Simulation summary

[r2SCAN+rVV10] FrRbH2 (space group P4/mmm): Rb 4p orbital occupancy per atom = 6.0, barycentre of the filled part of the Rb 4p band referenced to the valence band edge E_v = -11.39 eV, H 1s orbital occupancy per atom = 1.6, barycentre of the filled part of the H 1s band referenced to the valence band edge E_v = -0.89 eV
[DFT (PBEsol)] tetragonal barium tungsten oxide, under an applied pressure of 1.5 GPa: softest optical mode frequency at q = 0 (negative if unstable) = 57.53 cm⁻¹, ⟨ε_∞⟩ = 3.613, directionally averaged long-wavelength refractive index = 1.901, birefringence Δn (n_e − n_o) = 0.004 [expt.: BaWO4 (I41/a) at ambient pressure: refractive index 1.84]
[r2SCAN meta-GGA] Al6Ge5(10-11) (space group R-3c), Al-terminated, with Al and Ge beneath, from the bulk band edges: surface ionization energy = 4.60 eV
[r2SCAN+rVV10] Cs3Pm3PuS8 (space group R-3m) (remark: 4f levels left out): energy above the convex hull = 16 meV/atom, D_calc = 4.62 g/cm^3, total magnetization excluding 4f moments = 0.00 μB per formula unit
[DFT (PBEsol)] Pb2CdSe2Te (space group P3m1) (remark: doubtful: the gap is so narrow that the bands may be inverted): electron effective mass = 0.20 m0
[r2SCAN meta-GGA] NiIn4C2 (space group P-3): V/N = 19.6 Å³ per atom
[PET-MAD-S 1.6+D3(BJ) (machine-learned potential)] AgAlO2 (space group Pna21), +0.5% uniaxial strain along [010]: energy relative to the unstrained structure = 0.110 meV/atom, σ_uniaxial (tensile > 0) = 0.525 GPa
[r2SCAN meta-GGA] La11Mn3C18 (space group R-3): net magnetic moment μ = 0.00 μ_B/atom
[r2SCAN meta-GGA] ZrTiSb (space group I4/mmm): bulk modulus = 120 GPa
[r2SCAN+rVV10] ordered Ba0.25Ca0.75Se (space group P6_3/mmc), calculated at 600 K: median MFP of heat-carrying phonons = 8.8 nm, median v_g of heat-carrying phonons = 1.9 km s⁻¹, median phonon scattering time for heat-carrying modes = 5.6 ps
[r2SCAN meta-GGA] MgCdZnO3 (space group Cc): formation enthalpy = -1.90 eV per atom
[r2SCAN+rVV10] C10H19NO6 (space group P1): formation enthalpy = -0.41 eV per atom
[HSE06 hybrid DFT] Ga2AlB3N2P4 (space group Cm), +0.75% (001) biaxial strain: V/N = 13.2 Å³ per atom
[r2SCAN and r2SCAN+rVV10] Pd(O2)F2 (space group P-1): high-frequency relative permittivity = 5.45, ε_ionic = 3.16, real part of the refractive index = 2.33, optical birefringence = 1.224, reflectance in the transparent region below the gap = 0.160, electronic polarisability = 8.73 Å³ per formula unit
[r2SCAN meta-GGA] NaLi2AsO4 (space group Pmn21): largest ω_LO among the polar modes = 898 cm⁻¹
[r2SCAN meta-GGA] Ac2AgPO2 (space group R3m): V/N = 21.0 Å³ per atom
[r2SCAN+rVV10] CoSi(100) [P2_13]/Rh2P(100) [Fm-3m]: work of separation W_sep = 4.29 J m-2, shortest distance across the interface = 2.25 Å, contact potential difference = -0.03 eV
[r2SCAN+SOC] Zr2S3(010) (space group C2/m), t_film = 16.1 Å (remark: doubtful: it includes the strain energy of another functional's geometry): surface energy per unit area = 0.75 J m-2
[r2SCAN meta-GGA] Eu3Ga2P4 (space group C2/c): C11 = 108 GPa, C12 = 27.4 GPa, C13 = 36.7 GPa, C22 = 133 GPa, C23 = 29.1 GPa, C33 = 89.9 GPa
[Boltzmann equation in r2SCAN] tetraindium triselenide (space group Pnnm), temperature: 300: direction-averaged lattice contribution to the thermal conductivity at 300 K from Boltzmann transport theory at the r2SCAN level = 0.72 W/m-K, smallest principal value of the lattice thermal conductivity tensor at 300 K from the Boltzmann transport equation with r²SCAN = 0.41 W/m-K, highest-to-lowest directional ratio of lattice thermal conductivity κ_l at 300 K obtained by solving the BTE with r2SCAN force constants = 2.63, average frequency-normalised phonon linewidth at 300 K (Boltzmann transport, r2SCAN) = 3.97 %, proportion of κ_L due to wave-like phonon tunnelling at 300 K (Boltzmann equation, r2SCAN) = 16.91 % [expt.: thermal conductivity 1 W/(m K) (polycrystal, 298 K, spark plasma sintered, micron-sized grains)]
[r2SCAN meta-GGA] ordered Hf0.5Ti0.5Ir3 (space group P4/mmm): quadrupole asymmetry parameter for hafnium = 0.00, titanium electric field gradient (V_zz) = -0.01 ×10²¹ V/m²
[r2SCAN+rVV10] TaB2(10-11) [P6/mmm]/Nb3B4(001) [Immm]: work of separation W_sep = 3.93 J m-2, shortest distance across the interface = 2.24 Å, contact potential difference = 0.44 eV
[r2SCAN meta-GGA] KRu4O8 (space group I4/m): V/N = 11.8 Å³ per atom [expt.: volume 11.72 Å³/atom (diffraction)]
[r2SCAN+SOC] KCuZrS3 (space group Cmcm), holes (remark: The undoped crystal's own electrons and holes change the coefficient by 10 μV/K or more up to 10¹⁹ per cm³ at 900 K, and the second set's often at heavier doping and lower temperature too. Those values hang on the gap, and on giving electrons and holes the same relaxation time. r2SCAN usually makes a gap too narrow. HSE06 gives these bands a gap of 1.49 eV): Seebeck coefficient (1e+18 cm⁻³ doping, 900 K) = 179 uV/K, Seebeck coefficient (1e+19 cm⁻³ doping, 900 K) = 420 uV/K, Seebeck coefficient (1e+20 cm⁻³ doping, 900 K) = 248 uV/K, Seebeck coefficient (1e+21 cm⁻³ doping, 900 K) = 84 uV/K